crystal, space group, case, theory, remark, result, measured
BiFe(BO3)2, R-3, -, HSE06 hybrid DFT, -, calculated Eg 3.2 eV, -
C18H30Ag6N4O18S2, P-1, -, r2SCAN+rVV10, -, electron effective mass me* at 12° from a 4.0 m_e; conduction-band effective mass 14° off the ac-plane normal 7.5 m_e, -
SrRh3B2, P6/mmm, -, r2SCAN meta-GGA, -, Fermi-level DOS projected onto Sr 4d orbitals (per eV per Sr atom) 0.099; Fermi-level DOS projected onto Rh 4d orbitals (per eV per Rh atom) 0.23; Fermi-level DOS projected onto B 2p orbitals (per eV per B atom) 0.13, -
Cs2Cu2NpTe4, C2/m, -, r2SCAN+rVV10, -, E_hull 0.0 meV/atom; cohesion energy 3.68 eV/atom; crystal density 6.39 g/cc; formation energy E_f calculated with spin–orbit coupling (SOC) -0.923 eV/atom, -
Sn3NbTe5, P3, -, r2SCAN+rVV10, -, crystal density 6.46 g/cc; energy above the lowest-energy combination of other phases 23 meV/atom; cohesion energy 3.65 eV/atom; N(EF) 0.20 per eV per atom, -
RbCo(SO4)2, P-1, -, HSE06 hybrid DFT, -, largest sphere-integrated Co moment magnitude 3.14 Bohr magnetons, -
Be2SnSiSb4, I-4, (100) surface, r2SCAN meta-GGA, -, E_surf 0.8 J/m², -
Ba6TeSe3S2, C2/m, hole-type charge carriers, r2SCAN + SOC, -, absolute Seebeck coefficient S(T = 900 K) at doping level N = 1e+18 cm⁻³ 631 uV/K; absolute Seebeck coefficient S(T = 900 K) at doping level N = 1e+19 cm⁻³ 433 uV/K; absolute Seebeck coefficient S(T = 900 K) at doping level N = 1e+20 cm⁻³ 244 uV/K; absolute Seebeck coefficient S(T = 900 K) at doping level N = 1e+21 cm⁻³ 101 uV/K, -
Pr2CuO4, Cmce, -, r2SCAN meta-GGA, -, conduction-band density-of-states effective mass 3.9 m_e; effective density of states in the conduction band at 300 K 2e+20 per cm³; ΔE to next CB (same spin) 2.75 eV; mh* 1.5 m_e; hole DOS mass mdh 5.4 m_e; effective density of states at the valence band edge at 300 K 3.1e+20 per cm³, -
MnRh5Ga4, P4/mmm, -, r2SCAN meta-GGA, -, stiffness matrix element C11 317 GPa; stiffness matrix element C12 151 GPa; stiffness matrix element C13 144 GPa; stiffness matrix element C33 315 GPa; stiffness matrix element C44 91.3 GPa; stiffness matrix element C66 98.0 GPa, -
Ni2BC, P2_1/m, -, PET-OMat-S (machine-learned potential), -, volume 8 Å³ per atom, -
Ba5LaIn6, Immm, -, r2SCAN meta-GGA, -, plasma frequency 2.78 eV; r.m.s. Fermi speed 4.25 ×10⁵ m/s; product of resistivity and mean free path 30.3 ×10⁻¹⁶ Ω m²; smallest intraband plasma frequency 2.24 eV; ħω_p (max) 3.07 eV; ρλ along the most favorable axis 25.2 ×10⁻¹⁶ Ω m², -
KP (potassium monophosphide), P2_12_12_1, hole-type charge carriers, r2SCAN + SOC, -, absolute Seebeck coefficient S(T = 300 K) at doping level N = 1e+18 cm⁻³ 571 uV/K; absolute Seebeck coefficient S(T = 300 K) at doping level N = 1e+19 cm⁻³ 374 uV/K; absolute Seebeck coefficient S(T = 300 K) at doping level N = 1e+20 cm⁻³ 186 uV/K; absolute Seebeck coefficient S(T = 300 K) at doping level N = 1e+21 cm⁻³ 62 uV/K, -
Nb4CoSi, P4/mcc, -, r2SCAN meta-GGA, -, volume 16 Å³ per atom, -
GaS (gallium monosulfide), C2/m, -, r2SCAN+rVV10, -, Pugh's ductility index (B/G) 1.61; longitudinal wave speed cL 3.84 km/s; shear sound velocity 2.24 km/s; average sound speed v_avg 2.48 km/s; Debye temperature θD 265 K; amorphous limit of the lattice thermal conductivity 0.59 W m⁻¹ K⁻¹, "GaS (hexagonal, P63/mmc): Debye temperature 215 K"
"melt-quenched amorphous AlSiON (19.8 at.% Al, 19.1 at.% Si, 47.7 at.% O and 13.4 at.% N)", -, -, r2SCAN+rVV10, a learned potential made the glass, glass-limit thermal conductivity at 300 K from Cahill's formula 1.4 W m⁻¹ K⁻¹; glass-limit thermal conductivity from Cahill's formula for T ≫ ΘD 1.8 W m⁻¹ K⁻¹; longitudinal sound velocity 7.59 km/s; transverse sound velocity 4.34 km/s, -
CaScO(BO3), Pnma, -, "r2SCAN, quasi-harmonic to first order", -, αV/3 at 300 K (r2SCAN) 9.8 10⁻⁶/K; linear thermal expansivity α averaged from 300 K to 1000 K using the r2SCAN meta-GGA 11.3 10⁻⁶/K; r2SCAN-calculated mean Grüneisen constant at 300 K 1.398; r2SCAN thermal pressure coefficient at 300 K 3.42 MPa/K, -
Bi2Se2Te, Immm, -, DFT-LDA, -, volume 32 Å³ per atom, Bi2Se2Te (R-3m): volume 29.43 Å³/atom (diffraction)
Ca3W2N6, I4/mmm, holes, HSE06 + SOC, -, absolute Seebeck coefficient S(T = 600 K) at doping level N = 1e+18 cm⁻³ -2 uV/K; absolute Seebeck coefficient S(T = 600 K) at doping level N = 1e+19 cm⁻³ -2 uV/K; absolute Seebeck coefficient S(T = 600 K) at doping level N = 1e+20 cm⁻³ -1 uV/K; absolute Seebeck coefficient S(T = 600 K) at doping level N = 1e+21 cm⁻³ 6 uV/K, -
3R-CuRhO2, -, "zinc on the copper site, Δμ at the growth limit of lowest defect ΔHf", r2SCAN with HSE06 band edges, further charges may be stable, formation energy (EF = Eg/2) 1.42 eV, -
La2Ir4InSi3, P-4m2, -, r2SCAN meta-GGA, -, volume 19 Å³ per atom, -
Rb2TeBr4I2, C2/m, -, r2SCAN meta-GGA, -, lowest optical phonon frequency at Γ (imaginary shown as negative) 23.08 cm⁻¹; ε∞ (isotropic average) 4.054; long-wavelength index of refraction (isotropic average) 2.014, -
TaWMo2C4, P2/m, -, PET-OMat-S (machine-learned potential), -, bulk modulus K 324 GPa, -
Fe3Ru, Pmmn, -, r2SCAN meta-GGA, -, plasma frequency 2.62 eV; r.m.s. Fermi speed 1.80 ×10⁵ m/s; product of resistivity and mean free path 14.7 ×10⁻¹⁶ Ω m²; smallest intraband plasma frequency 1.82 eV; ħω_p (max) 3.08 eV; ρλ along the most favorable axis 11.0 ×10⁻¹⁶ Ω m², -